Measurements on Eu2Ni17 (P63/mmc, Z = 2, diffraction) yield a unit-cell volume of 486.7 Å³. Measurements on CuH4C3N3Cl (P-1, 24 atoms per cell, 203 K, diffraction) yield a unit-cell volume of 273.3 Å³. By experiment, one obtains for C7H6BrN3O (P-1, 36 atoms per cell, 293 K, diffraction) a unit-cell volume of 399.1 Å³. By experiment, one obtains for PdSbSe (P213, 12 atoms per cell, X-ray diffraction) a unit-cell volume of 252.9 Å³. Measurements on CoAgO2 (R-3m, hexagonal axes, Z = 3, powder) yield a unit-cell volume of 131.1 Å³. By experiment, one obtains for BaCaFe4O8 (P-31m, Z = 1, diffraction) a unit-cell volume of 195 Å³. Measurements on FeAl2O4 (spinel, Fd-3m, Z = 8) yield a unit-cell volume of 542.5 Å³. Measurements on CdLi (Fd-3m, 16 atoms per cell, 289 K, X-ray diffraction) yield a unit-cell volume of 300.8 Å³. Measurements on Th3N4 (R-3m, hexagonal axes, 21 atoms per cell) yield a unit-cell volume of 356.2 Å³. By experiment, one obtains for Cr5Ge3 (D8m, I4/mcm, Z = 4) a unit-cell volume of 425.3 Å³. Measurements on H4C6SBr2O2 (Cc, Z = 8, 173 K, diffraction) yield a unit-cell volume of 1660 Å³. Measurements on Cu3P (P63cm, Z = 6, diffraction) yield a unit-cell volume of 299.6 Å³. By experiment, one obtains for LaFe4P12 (Im-3, 34 atoms per cell, powder X-ray diffraction) a unit-cell volume of 480.3 Å³. Measurements on SiO2 (high tridymite, P63/mmc, Z = 4, 733 K) yield a unit-cell volume of 182.8 Å³. By experiment, one obtains for PrMgPt (P-62m, Z = 3, diffraction) a unit-cell volume of 202.3 Å³. Measurements on ZnSe (zincblende, F-43m, 8 atoms per cell, table headed low temperature) yield a unit-cell volume of 181.4 Å³. By experiment, one obtains for SiMo3 (Pm-3n, 8 atoms per cell, diffraction) a unit-cell volume of 117.1 Å³. Measurements on MnCr2O4 (cubic spinel, Fd-3m, 56 atoms per cell, 298 K) yield a unit-cell volume of 600.6 Å³. By experiment, one obtains for BiSe (P-3m1, 12 atoms per cell, powder X-ray diffraction) a unit-cell volume of 348.3 Å³. By experiment, one obtains for PbF2 (Fm-3m, Z = 4, diffraction) a unit-cell volume of 216.2 Å³. By experiment, one obtains for DyCrO4 (zircon type, I41/amd, 24 atoms per cell, X-ray powder diffraction) a unit-cell volume of 319.1 Å³. By experiment, one obtains for V3Co (cubic, Pm-3n, Z = 2) a unit-cell volume of 102.2 Å³. By experiment, one obtains for K3CeP2S8 (P21/c, 56 atoms per cell, diffraction) a unit-cell volume of 1474 Å³. Measurements on Mo (bcc, Im-3m, 2 atoms per cell, X-ray diffraction) yield a unit-cell volume of 31.02 Å³.